Simulation summary

Crystal & Space group & Case & Functional & Result & observed \\
\hline
RuSnZr & #189 & element: Sn & PBEsol, harmonic, at constant volume & vibrational heat capacity at 298 K from PBEsol harmonic phonon calculations 71.4 J/(mol K) & - \\
LaGa2 & P6/mmm & - & PBEsol & lowest Γ-point phonon frequency excluding acoustic modes (imaginary reported as negative) 61.69 cm⁻¹; mean coefficient of linear thermal expansion at room temperature 11.88 ×10⁻⁶ K⁻¹; linear thermal expansivity normal to the c-axis at room temperature 12.71 ×10⁻⁶ K⁻¹; linear thermal expansion coefficient parallel to the c axis at room temperature 10.24 ×10⁻⁶ K⁻¹; mean Gruneisen parameter ⟨γ⟩ (300 K) 1.466; C_p at room temperature 74.43 J/(mol K) & - \\
cubic Laves phase yttrium dialuminide (YAl2) & - & - & PET-OMAD-S (machine-learned potential) & lowest Γ-point phonon frequency excluding acoustic modes (imaginary reported as negative) 146.7 cm⁻¹; mean coefficient of linear thermal expansion at room temperature 12.01 ×10⁻⁶ K⁻¹; mean Gruneisen parameter ⟨γ⟩ (300 K) 1.386; C_p at room temperature 70.17 J/(mol K); entropy (298.15 K) 87.63 J/(mol K) & - \\
hexagonal tantalum diboride (TaB2) & - & at 6 GPa & PBEsol & lowest Γ-point phonon frequency excluding acoustic modes (imaginary reported as negative) 427.6 cm⁻¹; mean coefficient of linear thermal expansion at room temperature 5.509 ×10⁻⁶ K⁻¹; linear thermal expansivity normal to the c-axis at room temperature 3.015 ×10⁻⁶ K⁻¹; linear thermal expansion coefficient parallel to the c axis at room temperature 10.50 ×10⁻⁶ K⁻¹; mean Gruneisen parameter ⟨γ⟩ (300 K) 1.857; C_p at room temperature 49.50 J/(mol K) & TaB2 (P6/mmm) at ambient pressure: linear thermal expansion coefficient 8.2 10⁻⁶/K (300 to 1300 K), linear thermal expansion coefficient 5.85 10⁻⁶/K (polycrystal, in the basal plane, 298 to 1023 K, high-temperature X-ray diffraction), linear thermal expansion coefficient 7.14 10⁻⁶/K (polycrystal, along c, 298 to 1023 K, high-temperature X-ray diffraction), heat capacity 48.12 J/(mol K) (298.15 K) \\
CuHg2PdTm4 & #123 & - & a learned potential, quasi-harmonic to first order, at constant pressure, on a structure that the potential relaxed and DFT didn't & constant-pressure heat capacity at room temperature from a machine-learning potential 201.6 J/(mol K) & - \\
LaRe4Ge2 & Cmmm & element: Ge & PBEsol, harmonic, at constant volume & vibrational heat capacity at 298 K from PBEsol harmonic phonon calculations 165.2 J/(mol K) & - \\
KLuHgF6 & P-6 & - & PBEsol, harmonic, at constant volume & vibrational heat capacity at 298 K from PBEsol harmonic phonon calculations 201.6 J/(mol K) & - \\
cristobalite-type boron arsenate (BAsO4) & - & - & PET-OMAD-S (machine-learned potential) & lowest Γ-point phonon frequency excluding acoustic modes (imaginary reported as negative) 205.0 cm⁻¹; mean coefficient of linear thermal expansion at room temperature 6.064 ×10⁻⁶ K⁻¹; mean Gruneisen parameter ⟨γ⟩ (300 K) 0.443; C_p at room temperature 90.36 J/(mol K); entropy (298.15 K) 81.30 J/(mol K) & - \\
ordered Si0.5Ge0.5 & #156 & - & PET-OMAD-S (machine-learned potential) & lowest Γ-point phonon frequency excluding acoustic modes (imaginary reported as negative) 66.23 cm⁻¹; mean coefficient of linear thermal expansion at room temperature 3.550 ×10⁻⁶ K⁻¹; linear thermal expansivity normal to the c-axis at room temperature 2.975 ×10⁻⁶ K⁻¹; linear thermal expansion coefficient parallel to the c axis at room temperature 4.700 ×10⁻⁶ K⁻¹; mean Gruneisen parameter ⟨γ⟩ (300 K) 0.478; C_p at room temperature 21.66 J/(mol K) & - \\
C2Zr3 & #167 & - & PBEsol, quasi-harmonic to first order, at constant pressure, with the electrons' part, if any & C_p at room temperature (PBEsol) 104.0 J/(mol K) & - \\
LiSn3 & #216 & element: Li & PBEsol, harmonic & edge ratio ν_high/ν_low of the lowest-frequency vibrational band gap calculated with PBEsol (1 if no gap opens) 1.11; PBEsol zero-point energy 26.3 meV atom⁻¹; vibrational entropy at 298 K (PBEsol) 163.2 J/(mol K); PBEsol lithium phonon band center 252 cm⁻¹; PBEsol ⟨F⟩ of Li 30 N/m; Li RMS thermal displacement per Cartesian direction at 0 K from PBEsol 0.1062 Å & - \\
ScPdSn & P-62c & - & a learned potential, quasi-harmonic to first order, at constant pressure, on a structure that the potential relaxed and DFT didn't & constant-pressure heat capacity at room temperature from a machine-learning potential 72.9 J/(mol K) & - \\
ordered Zn0.25Cd0.75Te & #215 & - & PET-OMAD-S (machine-learned potential) & mean coefficient of linear thermal expansion at room temperature 9.078 ×10⁻⁶ K⁻¹; mean Gruneisen parameter ⟨γ⟩ (300 K) 0.930; C_p at room temperature 48.90 J/(mol K); entropy (298.15 K) 91.06 J/(mol K) & - \\
BeS2Zn & #115 & - & PET-OMAD-S (machine-learned potential) & mean coefficient of linear thermal expansion at room temperature 6.291 ×10⁻⁶ K⁻¹; mean Gruneisen parameter ⟨γ⟩ (300 K) 0.774; C_p at room temperature 82.32 J/(mol K); entropy (298.15 K) 88.68 J/(mol K) & - \\
Heusler AlNi2Ti & - & - & PET-OMAD-S (machine-learned potential) & lowest Γ-point phonon frequency excluding acoustic modes (imaginary reported as negative) 114.6 cm⁻¹; mean coefficient of linear thermal expansion at room temperature 12.73 ×10⁻⁶ K⁻¹; mean Gruneisen parameter ⟨γ⟩ (300 K) 2.040; C_p at room temperature 93.56 J/(mol K); entropy (298.15 K) 119.32 J/(mol K) & - \\
rock salt zinc monoxide (ZnO) & #225 & - & PBEsol & mean coefficient of linear thermal expansion at room temperature 13.87 ×10⁻⁶ K⁻¹; mean Gruneisen parameter ⟨γ⟩ (300 K) 2.131; C_p at room temperature 44.26 J/(mol K); entropy (298.15 K) 48.12 J/(mol K) & ZnO (Fm-3m): linear thermal expansion coefficient 15.9 10⁻⁶/K (nanostructure, 298 K, X-ray powder diffraction); ZnO (P63mc): Grüneisen parameter 0.81, standard entropy 43.64 J/(mol K) (single crystal, 298.15 K, calorimetry); ZnO (hexagonal, P63mc): heat capacity 40.2 J/(mol K) (single crystal) \\
Hf3Pt3Sb4 & #220 & element: Sb & a learned potential, harmonic, at constant volume, on a structure that the potential relaxed and DFT didn't & harmonic heat capacity at 298 K by a learned potential 241 J/(mol K) & - \\
O6Pb2SbTm & #15 & - & r2SCAN, harmonic & DFT (r2SCAN) vibrational entropy at T = 298 K 272 J/(mol K); lowest phonon frequency at cell-doubling wave vectors from r2SCAN (negative values denote imaginary modes) 27 cm⁻¹; frequency of the top phonon branch at Γ at the r2SCAN level, ignoring LO-TO splitting 746 cm⁻¹; phonon DOS centroid (r2SCAN) 284 cm⁻¹; zero-point energy (r2SCAN) 52.8 meV atom⁻¹; r2SCAN most negative phonon frequency (0 if no imaginary modes) 0 cm⁻¹ & - \\
Heusler AlHfNi2 & #225 & - & PBEsol & lowest Γ-point phonon frequency excluding acoustic modes (imaginary reported as negative) 116.3 cm⁻¹; mean coefficient of linear thermal expansion at room temperature 10.47 ×10⁻⁶ K⁻¹; mean Gruneisen parameter ⟨γ⟩ (300 K) 1.889; C_p at room temperature 96.88 J/(mol K); entropy (298.15 K) 133.36 J/(mol K) & - \\
iron orthovanadate (FeVO4) & #9 & - & a learned potential, harmonic, at constant volume, on a structure that the potential relaxed and DFT didn't & harmonic heat capacity at 298 K by a learned potential 109.8 J/(mol K) & - \\
copper(II) sulphide (CuS) & #166 & - & PET-MAD, harmonic, on a structure that the potential relaxed and DFT didn't & ω_upper/ω_lower of the lowest phonon gap (MLIP, 1 if none) 1.05; vibrational zero-point energy calculated with a machine learning force field 36.7 meV atom⁻¹; MLIP vibrational entropy S_vib at 298 K 66.4 J/(mol K) & CuS (hexagonal, P63/mmc): standard entropy 66.5 J/(mol K) (298 K) \\
Li8Sb2Se & I4/mmm & - & PBEsol, harmonic & edge ratio ν_high/ν_low of the lowest-frequency vibrational band gap calculated with PBEsol (1 if no gap opens) 1.21; PBEsol zero-point energy 44.5 meV atom⁻¹; vibrational entropy at 298 K (PBEsol) 297 J/(mol K); vibrational heat capacity at 298 K from PBEsol harmonic phonon calculations 241 J/(mol K) & - \\
epsilon-zirconium(II) hydride (ZrH2) & - & - & PBEsol & lowest Γ-point phonon frequency excluding acoustic modes (imaginary reported as negative) 1069 cm⁻¹; mean coefficient of linear thermal expansion at room temperature 5.317 ×10⁻⁶ K⁻¹; mean Gruneisen parameter ⟨γ⟩ (300 K) 1.212; C_p at room temperature 29.667 J/(mol K); entropy (298.15 K) 33.93 J/(mol K) & linear thermal expansion coefficient 9.3 10⁻⁶/K (polycrystal, 297 to 573 K, X-ray diffraction), heat capacity 31 J/(mol K) (single crystal, 298 K), standard entropy 35 J/(mol K) (single crystal, 298 K) \\
rock salt lithium chloride (LiCl) & - & - & PBEsol & mean coefficient of linear thermal expansion at room temperature 40.79 ×10⁻⁶ K⁻¹; mean Gruneisen parameter ⟨γ⟩ (300 K) 1.847; C_p at room temperature 48.96 J/(mol K); entropy (298.15 K) 57.46 J/(mol K) & linear thermal expansion coefficient 44 10⁻⁶/K, Grüneisen parameter 1.821 (rock salt, 295 K, from measured expansion, bulk modulus and Cp, ultrasonic pulse), heat capacity 47.99 J/(mol K) (298 K), standard entropy 59.3 J/(mol K) (298.15 K, evaluated compilation) \\